Calculated properties

[r²SCAN] Ir3YZn2 (P6/mmm): ΔE_hull = 126 meV atom⁻¹, cohesive energy per atom = 5.20 eV atom⁻¹, DOS at the Fermi level = 0.77 per eV per atom, Sommerfeld parameter γ from the bare DOS at EF = 10.86 mJ/(mol K²), mass density = 13.14 g/cm3, ΔEf with SOC = -0.468 eV atom⁻¹
[r²SCAN] Mg6Pd2Rh (P-3m1): ΔE_hull = 51 meV atom⁻¹, cohesive energy per atom = 3.10 eV atom⁻¹, DOS at the Fermi level = 0.41 per eV per atom, Sommerfeld parameter γ from the bare DOS at EF = 8.64 mJ/(mol K²), mass density = 4.98 g/cm3
[r²SCAN] HfNi2Zn3 (P6/mmm): ΔE_hull = 13 meV atom⁻¹, cohesive energy per atom = 3.67 eV atom⁻¹, DOS at the Fermi level = 0.69 per eV per atom, Sommerfeld parameter γ from the bare DOS at EF = 9.72 mJ/(mol K²), mass density = 9.86 g/cm3, ΔEf with SOC = -0.322 eV atom⁻¹
[r²SCAN] ordered Zr0.5Ti0.5Fe2 (P-3m1): ΔE_hull = 12 meV atom⁻¹, cohesive energy per atom = 5.04 eV atom⁻¹, DOS at the Fermi level = 0.54 per eV per atom, Sommerfeld parameter γ from the bare DOS at EF = 3.84 mJ/(mol K²), mass density = 7.09 g/cm3
[r²SCAN] AcAl2Hg2 (P4/nmm): ΔE_hull = 0.0 meV atom⁻¹, cohesive energy per atom = 2.77 eV atom⁻¹, DOS at the Fermi level = 0.31 per eV per atom, Sommerfeld parameter γ from the bare DOS at EF = 3.65 mJ/(mol K²), mass density = 9.55 g/cm3, ΔEf with SOC = -0.501 eV atom⁻¹
[r²SCAN] PuRu2Yb (R-3m): ΔE_hull = 0.0 meV atom⁻¹, cohesive energy per atom = 4.70 eV atom⁻¹, DOS at the Fermi level = 1.17 per eV per atom, Sommerfeld parameter γ from the bare DOS at EF = 11.00 mJ/(mol K²), mass density = 13.23 g/cm3
[r2SCAN+U] Cr5O9 (P-1): ΔE_hull = 13 meV atom⁻¹, DOS at the Fermi level = 0.25 per eV per atom, Sommerfeld parameter γ from the bare DOS at EF = 8.3 mJ/(mol K²), mass density = 4.95 g/cm3
[r2SCAN+rVV10] CoPtS4 (C2/m): ΔE_hull = 73 meV atom⁻¹, cohesive energy per atom = 4.30 eV atom⁻¹, DOS at the Fermi level = 0.25 per eV per atom, Sommerfeld parameter γ from the bare DOS at EF = 3.48 mJ/(mol K²), mass density = 6.46 g/cm3, ΔEf with SOC = -0.402 eV atom⁻¹
[r²SCAN] Cu3Sc2 (Fdd2): ΔE_hull = 58 meV atom⁻¹, cohesive energy per atom = 4.14 eV atom⁻¹, DOS at the Fermi level = 0.78 per eV per atom, Sommerfeld parameter γ from the bare DOS at EF = 9.25 mJ/(mol K²), mass density = 5.77 g/cm3
[r²SCAN] Mg3Pd4Cu (R-3m): ΔE_hull = 5 meV atom⁻¹, cohesive energy per atom = 3.77 eV atom⁻¹, DOS at the Fermi level = 0.39 per eV per atom, Sommerfeld parameter γ from the bare DOS at EF = 7.28 mJ/(mol K²), mass density = 7.83 g/cm3
[r²SCAN] Ni5Sc12Sn (Immm): ΔE_hull = 0.0 meV atom⁻¹, cohesive energy per atom = 4.57 eV atom⁻¹, DOS at the Fermi level = 0.89 per eV per atom, Sommerfeld parameter γ from the bare DOS at EF = 37.8 mJ/(mol K²), mass density = 4.46 g/cm3, ΔEf with SOC = -0.409 eV atom⁻¹
[r²SCAN] Rh2TaTi5 (I4/mmm): ΔE_hull = 95 meV atom⁻¹, cohesive energy per atom = 5.69 eV atom⁻¹, DOS at the Fermi level = 0.78 per eV per atom, Sommerfeld parameter γ from the bare DOS at EF = 14.64 mJ/(mol K²), mass density = 8.25 g/cm3, ΔEf with SOC = -0.407 eV atom⁻¹
[r²SCAN] Ni4Pd3Pt (I4/mmm): ΔE_hull = 47 meV atom⁻¹, cohesive energy per atom = 4.58 eV atom⁻¹, DOS at the Fermi level = 1.22 per eV per atom, Sommerfeld parameter γ from the bare DOS at EF = 23.04 mJ/(mol K²), mass density = 12 g/cm3, ΔEf with SOC = -0.006 eV atom⁻¹
[r²SCAN] Ir5VW4 (P4/mmm): ΔE_hull = 18 meV atom⁻¹, cohesive energy per atom = 7.56 eV atom⁻¹, DOS at the Fermi level = 0.48 per eV per atom, Sommerfeld parameter γ from the bare DOS at EF = 11.4 mJ/(mol K²), mass density = 19.81 g/cm3, ΔEf with SOC = -0.337 eV atom⁻¹
[r²SCAN] CoCrMo (Imma): ΔE_hull = 171 meV atom⁻¹, cohesive energy per atom = 4.44 eV atom⁻¹, DOS at the Fermi level = 0.65 per eV per atom, Sommerfeld parameter γ from the bare DOS at EF = 4.62 mJ/(mol K²), mass density = 9.17 g/cm3
[r²SCAN] B2Mg2Rh5Ti (P4/mbm): ΔE_hull = 2 meV atom⁻¹, cohesive energy per atom = 5.46 eV atom⁻¹, DOS at the Fermi level = 0.23 per eV per atom, Sommerfeld parameter γ from the bare DOS at EF = 5.4 mJ/(mol K²), mass density = 8.12 g/cm3
[r²SCAN] Hf2MgN6Nb3 (C2/m): ΔE_hull = 93 meV atom⁻¹, cohesive energy per atom = 6.67 eV atom⁻¹, DOS at the Fermi level = 0.33 per eV per atom, Sommerfeld parameter γ from the bare DOS at EF = 9.2 mJ/(mol K²), mass density = 9.42 g/cm3, ΔEf with SOC = -1.467 eV atom⁻¹
[r²SCAN] AlIn2Ir2NiZr3 (Amm2): ΔE_hull = 0.0 meV atom⁻¹, cohesive energy per atom = 5.71 eV atom⁻¹, DOS at the Fermi level = 0.41 per eV per atom, Sommerfeld parameter γ from the bare DOS at EF = 8.82 mJ/(mol K²), mass density = 10.01 g/cm3, ΔEf with SOC = -0.784 eV atom⁻¹
[r²SCAN] NiRuTe4 (P21/c): ΔE_hull = 49 meV atom⁻¹, cohesive energy per atom = 3.60 eV atom⁻¹, DOS at the Fermi level = 0.09 per eV per atom, Sommerfeld parameter γ from the bare DOS at EF = 1.26 mJ/(mol K²), mass density = 8.16 g/cm3, ΔEf with SOC = -0.253 eV atom⁻¹
[r²SCAN] Al2Cu2IrNiTi2 (P-4m2): ΔE_hull = 17 meV atom⁻¹, cohesive energy per atom = 5.12 eV atom⁻¹, DOS at the Fermi level = 0.64 per eV per atom, Sommerfeld parameter γ from the bare DOS at EF = 12.00 mJ/(mol K²), mass density = 8.16 g/cm3, ΔEf with SOC = -0.600 eV atom⁻¹
[r2SCAN+U] CuNi3O6 (Cmmm): ΔE_hull = 146 meV atom⁻¹, DOS at the Fermi level = 0.29 per eV per atom, Sommerfeld parameter γ from the bare DOS at EF = 6.9 mJ/(mol K²), mass density = 5.88 g/cm3
[r²SCAN] AuCa4Sn3 (P4/mmm): ΔE_hull = 51 meV atom⁻¹, cohesive energy per atom = 3.42 eV atom⁻¹, DOS at the Fermi level = 0.38 per eV per atom, Sommerfeld parameter γ from the bare DOS at EF = 7.12 mJ/(mol K²), mass density = 5.52 g/cm3, ΔEf with SOC = -0.728 eV atom⁻¹
[r2SCAN+rVV10] Bi14Rh3 (Fddd): ΔE_hull = 29 meV atom⁻¹, cohesive energy per atom = 3.22 eV atom⁻¹, DOS at the Fermi level = 0.43 per eV per atom, Sommerfeld parameter γ from the bare DOS at EF = 17.2 mJ/(mol K²), mass density = 11.25 g/cm3, ΔEf with SOC = -0.056 eV atom⁻¹ [experimental value: Sommerfeld coefficient = 8.01 mJ/(mol K²) (by heat capacity, on single crystals)]
[r2SCAN+rVV10] VTeS (C2/m): ΔE_hull = 105 meV atom⁻¹, cohesive energy per atom = 4.31 eV atom⁻¹, DOS at the Fermi level = 0.40 per eV per atom, Sommerfeld parameter γ from the bare DOS at EF = 2.85 mJ/(mol K²), mass density = 5.37 g/cm3, ΔEf with SOC = -0.803 eV atom⁻¹